Computed values

LuCo2Si2 (I4/mmm)
functional: a learned potential, harmonic, on a structure that the potential relaxed and DFT didn't
first phononic band gap edge ratio from a machine-learned interatomic potential (upper/lower, 1 when there is no gap): 1.08
zero-point energy from a machine-learned potential: 48.0 meV atom⁻¹
vibrational entropy at 298 K by a learned potential: 123.0 J/(mol K)

NbPt3Si (P4/nmm)
functional: PET-MAD, harmonic, on a structure that the potential relaxed and DFT didn't
first phononic band gap edge ratio from a machine-learned interatomic potential (upper/lower, 1 when there is no gap): 1.19
zero-point energy from a machine-learned potential: 31.6 meV atom⁻¹
vibrational entropy at 298 K by a learned potential: 170.5 J/(mol K)

GaNbSbO5 (P-1)
functional: PET-MAD, harmonic, on a structure that the potential relaxed and DFT didn't
first phononic band gap edge ratio from a machine-learned interatomic potential (upper/lower, 1 when there is no gap): 1
zero-point energy from a machine-learned potential: 64.6 meV atom⁻¹
vibrational entropy at 298 K by a learned potential: 165.6 J/(mol K)

ITl (No. 225)
functional: a learned potential, harmonic, on a structure that the potential relaxed and DFT didn't
first phononic band gap edge ratio from a machine-learned interatomic potential (upper/lower, 1 when there is no gap): 1
zero-point energy from a machine-learned potential: 9.1 meV atom⁻¹
vibrational entropy at 298 K by a learned potential: 127.2 J/(mol K)
lab value: ITl (Cmcm): standard entropy = 127.7 J/(mol K) (298.15 K)

AsIn2N (No. 4)
functional: PET-MAD, harmonic, on a structure that the potential relaxed and DFT didn't
first phononic band gap edge ratio from a machine-learned interatomic potential (upper/lower, 1 when there is no gap): 1.78
zero-point energy from a machine-learned potential: 43.1 meV atom⁻¹
vibrational entropy at 298 K by a learned potential: 124.4 J/(mol K)

Pb2La2O7 (Fd-3m)
functional: a learned potential, harmonic, on a structure that the potential relaxed and DFT didn't
first phononic band gap edge ratio from a machine-learned interatomic potential (upper/lower, 1 when there is no gap): 1.03
zero-point energy from a machine-learned potential: 55.0 meV atom⁻¹
vibrational entropy at 298 K by a learned potential: 256 J/(mol K)

CrGa2ScSe6 (No. 11)
functional: PET-OMat, harmonic, on a structure that the potential relaxed and DFT didn't
first phononic band gap edge ratio from a machine-learned interatomic potential (upper/lower, 1 when there is no gap): 1.08
zero-point energy from a machine-learned potential: 29.1 meV atom⁻¹
vibrational entropy at 298 K by a learned potential: 360 J/(mol K)

GaPb5Y2 (No. 123), element: Y
functional: a learned potential, harmonic, on a structure that the potential relaxed and DFT didn't
first phononic band gap edge ratio from a machine-learned interatomic potential (upper/lower, 1 when there is no gap): 1
zero-point energy from a machine-learned potential: 14.1 meV atom⁻¹
vibrational entropy at 298 K by a learned potential: 420.0 J/(mol K)
MLIP-predicted mean yttrium phonon frequency: 89 cm^-1
1D u_rms (Y, 298 K, ML potential): 0.152 Å

NiS5TiY (No. 143)
functional: a learned potential, harmonic, on a structure that the potential relaxed and DFT didn't
first phononic band gap edge ratio from a machine-learned interatomic potential (upper/lower, 1 when there is no gap): 1
zero-point energy from a machine-learned potential: 43.0 meV atom⁻¹
vibrational entropy at 298 K by a learned potential: 212.8 J/(mol K)

α-Be3N2
functional: a learned potential, harmonic, on a structure that the potential relaxed and DFT didn't
first phononic band gap edge ratio from a machine-learned interatomic potential (upper/lower, 1 when there is no gap): 1.03
zero-point energy from a machine-learned potential: 120.0 meV atom⁻¹
vibrational entropy at 298 K by a learned potential: 31.0 J/(mol K)
lab value: standard entropy = 34.4 J/(mol K) (powder, 298.15 K, adiabatic calorimetry)

HfO3Sn (No. 55)
functional: a learned potential, harmonic, on a structure that the potential relaxed and DFT didn't
first phononic band gap edge ratio from a machine-learned interatomic potential (upper/lower, 1 when there is no gap): 1.03
zero-point energy from a machine-learned potential: 54.3 meV atom⁻¹
vibrational entropy at 298 K by a learned potential: 125.5 J/(mol K)

SnZn2Zr2 (No. 189)
functional: PET-MAD, harmonic, on a structure that the potential relaxed and DFT didn't
first phononic band gap edge ratio from a machine-learned interatomic potential (upper/lower, 1 when there is no gap): 1
zero-point energy from a machine-learned potential: 26.8 meV atom⁻¹
vibrational entropy at 298 K by a learned potential: 182.0 J/(mol K)